Simulation summary

Y2Co3ZnGe4 (P-4m2)
functional: r2SCAN
maximum spin moment within an atomic sphere: 1.57 μ_B

CaY(BO3)(CO3) (P2/c)
functional: an estimate of Ce³⁺'s light (PBEsol ΔSCF and a learned potential's force constants, scaled to measurement)
predicted energy of the 5d–4f luminescence of Ce³⁺: 3.40 eV

Na₂Nb₄O₁₁ (R-3c)
functional: r²SCAN shifted to the HSE06 gap
direct optical absorption onset E_onset at 1 μm⁻¹: 4.35 eV
calculated energy difference ΔE (absorption onset minus band gap): 0.19 eV
direct optical absorption onset E_onset at 10 μm⁻¹: 4.48 eV
α_direct at λ = 589 nm: 0.00 per μm
ideal solar cell efficiency for a 0.5 μm thick absorber with direct absorption only: 0.0 %

kesterite Na₂S₄SnZn, (100)-oriented surface
functional: r2SCAN
surface ionization energy: 6.40 eV

MnO₁₁P₄ (P-1)
functional: r²SCAN+U
mean net atomic charge of Mn from Bader analysis: 1.66 e
mean net atomic charge of P from Bader analysis: 3.88 e
mean net atomic charge of O from Bader analysis: -1.56 e

Ir₃Ni₅ (Cmmm), Ir-193 Mossbauer data
functional: r2SCAN
mean isomer shift δ with respect to metallic iridium: 0.77 mm/s

Fm-3m MnS(100) on Pmc21 AlGaN2(010) [wurtzite (10-10)]
functional: r²SCAN+rVV10 with HSE06 band edges
E_v(MnS) - E_v(AlGaN₂): 1.53 eV
E_c(MnS) - E_c(AlGaN₂): -0.04 eV

In₆O₁₂Te (R-3), carbon incorporated on the oxygen sublattice (CO), site 18f at 0.03 0.18 0.88, in the growth that favours it most
functional: r²SCAN with HSE06 band edges
remark: further charges may be stable
ΔE_f(q = +4) with the Fermi energy at the VBM: -5.65 eV
ΔE_f(q = 0) with the Fermi energy at the VBM: 5.42 eV

FeP₄Si₄ (P1), vacancy on the phosphorus sublattice (VP), site 1a at 0.76 0.64 0.56
functional: r²SCAN with HSE06 band edges
remark: further charges may be stable
ZPL energy for hole capture by the 0 charge state: 1.29 eV
Franck–Condon shift for hole capture at charge 0: 0.21 eV
mean phonon energy E_ph for capture of a hole by the 0 charge state: 34 meV
lower-bound Huang-Rhys factor for capture of a hole by the defect with charge 0: 6.1
classical energy barrier for hole capture by multiphonon emission at charge 0: 1.42 eV
E_em (radiative h⁺ capture, initial charge 0): 1.08 eV

AgK₄O₁₂Pu₃ (C2/m)
functional: r²SCAN+U
number of electrons in occupied 5f states per Pu atom: 4.7
VBM-referenced center of mass of the occupied Pu 5f partial DOS: -2.17 eV
number of electrons in occupied 2p states per O atom: 4.6
VBM-referenced center of mass of the occupied O 2p partial DOS: -2.66 eV

As₂Ca (P2₁/m)
functional: r2SCAN
K_0: 51 GPa

AsFSrZn (P4/nmm)
functional: a photovoltaic cell's simulation (drift-diffusion, with HSE06's gap and AMSET on r²SCAN's bands)
PCE under a 450 nm laser: 21.34 %
FF (laser, λ = 450 nm): 73 %
I_sc per watt of incident laser power at 450 nm: 316 mA/W
PV cell open circuit voltage under laser light (λ = 450 nm): 0.92 V